Calculated properties

PET-OMAD-S (machine-learned potential) run on niobium hafnium tantalum carbide (NbHfTaC3) (Imm2) finished: lowest zone-centre optic mode frequency (negative when imaginary) = 130.7 cm^-1
GGA-PBEsol run on palladium platinum selenide (PdPtSe4) (P2_1/c), m/n superlattice, m = 1, n = 1 finished: crystallographic density Dx = 8.868 g cm⁻³, average nearest-neighbor distance = 2.536 angstrom, a = 6.145 angstrom, lattice parameter b = 6.135 angstrom, c = 6.134 angstrom, lattice angle β of the conventional cell = 90.61 deg
r²SCAN run on Ti (Ibam) finished: unscreened Drude plasma energy = 2.18 eV, smallest eigenvalue of the unscreened plasma frequency tensor = 1.68 eV, lowest bulk plasmon energy = 9.37 eV, fraction of incident sunlight absorbed by an opaque specimen = 40 %, visible light transmittance of a 10 nm film = 16 %, hyperbolic spectral bandwidth Δ(ħω) = 0.00 eV; vs observed: Ti (P63/mmc): plasma energy 2.52 eV (Drude fit by eye to infrared optical constants)
r2SCAN with hybrid band edges run on 4H-SiC with an a-Dy0.6Al0.4O1.5 overlayer (remark: a learned potential made the glass; 4f levels left out) finished: valence-band offset ΔEv (barrier for holes) = 2.531 eV
r²SCAN run on sodium zinc arsenide (NaZn4As3) (R-3m), ε_[11-20] = -0.8%, uniaxial finished: strain energy per atom = 0.489 meV per atom, σ (uniaxial, tension positive) = -0.895 GPa
r²SCAN run on La2NiZn7 (P-4m2) finished: ⟨V_Bader⟩(La) = 22.8 Å3, ⟨V_Bader⟩(Ni) = 17.1 Å3, ⟨V_Bader⟩(Zn) = 17.9 Å3
r²SCAN run on sodium barium silver hydride (NaBaAgH4) (P3m1) finished: minimum Ag–H interatomic distance = 1.77 angstrom, minimum Na–H interatomic distance = 2.16 angstrom, minimum Ba–H interatomic distance = 2.59 angstrom
r2SCAN+rVV10 run on Cs8O3Br2 (C2/m) finished: ΔHf = -1.43 eV per atom
r2SCAN+rVV10 run on La4SbAs2S (Imma), 121Sb Mössbauer spectrum finished: isomer shift at Sb nuclei (InSb standard) = 1.03 mm/s, Sb quadrupole coupling constant = -0.54 mm/s, EFG tensor eigenvalue Vzz for Sb = 1.23 ×10²¹ V/m², antimony electric field gradient (EFG) asymmetry parameter = 0.79
r²SCAN run on intermetallic ZrCo5Ga7 (Imm2) finished: compression modulus = 142 GPa
r²SCAN run on intermetallic Ti6TaZn5 (Immm) finished: second-order elastic constant C11 = 231 GPa, second-order elastic constant C12 = 107 GPa, second-order elastic constant C13 = 34.9 GPa, second-order elastic constant C22 = 158 GPa, second-order elastic constant C23 = 105 GPa, second-order elastic constant C33 = 229 GPa
r²SCAN run on MgCoGa4 (Pmma) finished: ε2^inter(0.5 eV) = 23, ε2^inter(0.75 eV) = 28, ε2^inter(1 eV) = 29, ε2^inter(1.25 eV) = 32, ε2^inter(1.5 eV) = 34, ε2^inter(2 eV) = 36
r²SCAN run on BaMg2Pb2 (P4/nmm) finished: DOS at the Fermi level = 0.24 per eV per atom
r2SCAN+rVV10 with HSE06 band edges run on Sr3In2P4 (Pnnm), interstitial H, in the growth that favours it most finished: ΔEf(q = +1) with the Fermi energy at the VBM = 0.37 eV, ΔEf(q = -1) with the Fermi energy at the VBM = 2.44 eV
r²SCAN run on Ni7AsP2 (Cc) finished: ΔHf = -0.28 eV per atom
r2SCAN+rVV10 with HSE06 band edges run on monoclinic NdS2(100)/monoclinic NdSe2(100) junction (remark: 4f levels left out) finished: valence band step from NdSe2 to NdS2 = -0.888 eV, conduction band step from NdSe2 to NdS2 = -0.315 eV